DFT results

formula; symmetry; case; method; remark; result; experimental value
melt-quenched amorphous Al0.56Ti0.38Si0.06O1.72; -; -; r2SCAN+rVV10; a learned potential made the glass; "density 3.485 g/cm³; Young modulus 143.537 GPa; cation coordination number (mean) 5.000; bond length (mean) 1.858 Å; formation energy per atom (E_form) -3.230 eV atom⁻¹"; -
melt-quenched amorphous Ge0.58Si0.42O2; -; -; r2SCAN+rVV10; a learned potential made the glass; "density 3.079 g/cm³; Young modulus 53.086 GPa; cation coordination number (mean) 4.025; bond length (mean) 1.695 Å; formation energy per atom (E_form) -2.237 eV atom⁻¹"; -
trigonal LaHfSbO6; P312; -; r2SCAN; -; "density 6.84 g/cm³; formation energy with respect to competing phases 38 meV/atom; cohesive energy 6.27 eV atom⁻¹"; -
monoclinic Pd3Au7; C2/m; -; r2SCAN; -; "density 16.90 g/cm³; formation energy with respect to competing phases 5 meV/atom; cohesive energy 3.72 eV atom⁻¹; density of states at the Fermi level 0.29 per eV per atom"; -
orthorhombic Fe2Zn; Immm; -; r2SCAN; -; "density 7.94 g/cm³; formation energy with respect to competing phases 61 meV/atom; cohesive energy 3.55 eV atom⁻¹; density of states at the Fermi level 0.70 per eV per atom"; -
amorphous Ge21S65Te14; -; -; r2SCAN+rVV10; a learned potential made the glass; "density 3.083 g/cm³; Young modulus 14.307 GPa; average coordination number 2.453; bond length (mean) 2.277 Å; formation energy per atom (E_form) -0.138 eV atom⁻¹"; -
a-Ni61Si33Ta6; -; -; r2SCAN; "a learned potential made the glass; some cells are partly ordered"; density 8.13 g/cm³; -
trigonal ScTi3Se6S2; P-3m1; -; r2SCAN+rVV10; -; "density 4.62 g/cm³; formation energy with respect to competing phases 69 meV/atom; cohesive energy 4.83 eV atom⁻¹; density of states at the Fermi level 0.23 per eV per atom"; -
ZrTi2Nb4In; P4mm; -; r2SCAN+rVV10; -; "density 7.48 g/cm³; formation energy with respect to competing phases 37 meV/atom; cohesive energy 5.78 eV atom⁻¹; density of states at the Fermi level 1.19 per eV per atom"; -
trigonal AgHf3Ti8S16; P-3m1; -; r2SCAN; -; "density 4.85 g/cm³; formation energy with respect to competing phases 137 meV/atom; cohesive energy 5.32 eV atom⁻¹; density of states at the Fermi level 0.37 per eV per atom"; -
orthorhombic Ca3AlAs3; Pnma; -; r2SCAN; -; "density 3.60 g/cm³; formation energy with respect to competing phases -32 meV/atom; cohesive energy 3.91 eV atom⁻¹"; -
tetragonal PdInTeO6; P42nm; -; r2SCAN; -; density 6.87 g/cm³; -
orthorhombic SrSb4Te6I2; C2221; -; r2SCAN; -; "density 5.16 g/cm³; formation energy with respect to competing phases 78 meV/atom; cohesive energy 2.63 eV atom⁻¹"; -
trigonal RbSrSbCl6; P312; -; HSE06; -; "density 2.557 g/cm³; mean NN distance 2.771 Å; a-axis lattice constant 7.323 Å; length of lattice vector c 7.096 Å; ⟨d_NN⟩ (Sr site, 6-fold coordination) 2.897 Å"; -
KLuO2; P63/mmc; -; r2SCAN; -; "density 6.723 g/cm³; mean NN distance 2.380 Å; a-axis lattice constant 3.367 Å; length of lattice vector c 12.38 Å; ⟨d_NN⟩ (Lu site, 6-fold coordination) 2.254 Å"; -
orthorhombic BaMgZnSe3; Cmcm; -; r2SCAN; -; "density 5.083 g/cm³; mean NN distance 2.640 Å; a-axis lattice constant 4.136 Å; b 14.07 Å; length of lattice vector c 10.42 Å; avg. distance from Mg to its 6 NNs 2.797 Å"; -
rhombohedral Li3OF; R-3c; -; r2SCAN; -; "density 2.04 g/cm³; formation energy with respect to competing phases 88 meV/atom; cohesive energy 4.06 eV atom⁻¹"; -
melt-quenched amorphous Si0.56La0.35Sr0.09O1.735; -; -; r2SCAN+rVV10; a learned potential made the glass; density 4.27 g/cm³; -
Ag6HgIn; Amm2; -; r2SCAN; -; "density 10.91 g/cm³; formation energy with respect to competing phases 8 meV/atom; cohesive energy 2.53 eV atom⁻¹; density of states at the Fermi level 0.29 per eV per atom"; -
a-Co42Fe27Ni13Ta18; -; -; r2SCAN; a learned potential made the glass; "density 10.735 g/cm³; average coordination number 12.56; bond length (mean) 2.606 Å; formation energy per atom (E_form) 0.041 eV atom⁻¹"; -
hexagonal NbNi2As3; P-6m2; -; r2SCAN+rVV10; -; "density 7.96 g/cm³; formation energy with respect to competing phases 8 meV/atom; cohesive energy 4.77 eV atom⁻¹; density of states at the Fermi level 0.30 per eV per atom"; -
monoclinic Nb6Co2BiSb; Pm; -; r2SCAN; -; "density 9.180 g/cm³; mean NN distance 2.533 Å; a-axis lattice constant 7.239 Å; b 3.680 Å; length of lattice vector c 7.475 Å; angle β between the conventional lattice vectors a and c 114.0 degrees"; -
monoclinic FeTh3I3; P21/m; -; r2SCAN+rVV10; -; density 8.10 g/cm³; -
α-Zn2V2O7; C2/c; -; r2SCAN; -; "density 3.951 g/cm³; mean NN distance 1.741 Å; a-axis lattice constant 7.468 Å; b 8.263 Å; length of lattice vector c 10.10 Å; angle β between the conventional lattice vectors a and c 111.6 degrees"; a = 7.434, b = 8.325, c = 10.095 Å (powder X-ray diffraction, on the paper's own axes)
amorphous Si94Ge6 oxide; -; -; r2SCAN+rVV10; a learned potential made the glass; "density 2.281 g/cm³; Young modulus 66.927 GPa; cation coordination number (mean) 4.010; bond length (mean) 1.628 Å; formation energy per atom (E_form) -2.886 eV atom⁻¹"; -
Zn2Ga10SiAs2Te13; P1; -; r2SCAN; -; "density 5.26 g/cm³; formation energy with respect to competing phases 34 meV/atom; cohesive energy 2.95 eV atom⁻¹"; -
orthorhombic Li4B3C9; Amm2; -; r2SCAN; -; "density 2.19 g/cm³; cohesive energy 6.07 eV atom⁻¹; density of states at the Fermi level 0.113 per eV per atom"; -
amorphous Ge12Se54S34; -; -; r2SCAN+rVV10; a learned potential made the glass; "density 3.528 g/cm³; Young modulus 11.184 GPa; average coordination number 2.240; bond length (mean) 2.282 Å; formation energy per atom (E_form) -0.024 eV atom⁻¹"; -
tetragonal YCo2Ge2; I4/mmm; non-spin-polarized; r2SCAN; -; "density 7.53 g/cm³; density of states at the Fermi level 0.467 per eV per atom"; -
spinel magnesium orthogermanate; -; -; r2SCAN; -; "density 4.39 g/cm³; formation energy with respect to competing phases -18 meV/atom; cohesive energy 5.23 eV atom⁻¹"; density 4.389 g/cm³ (spinel, single crystal, 298 K)
trigonal TiZrV2N4; P3m1; -; r2SCAN; -; "density 5.380 g/cm³; mean NN distance 1.992 Å; a-axis lattice constant 3.530 Å; length of lattice vector c 8.496 Å; ⟨d_NN⟩ (Zr site, 5-fold coordination) 2.113 Å"; -
trigonal NaRhTe2; P-3m1; -; r2SCAN; -; "density 6.299 g/cm³; mean NN distance 2.822 Å; a-axis lattice constant 4.064 Å; length of lattice vector c 7.022 Å; ⟨d_NN⟩ (Na site, 14-fold coordination) 3.620 Å"; -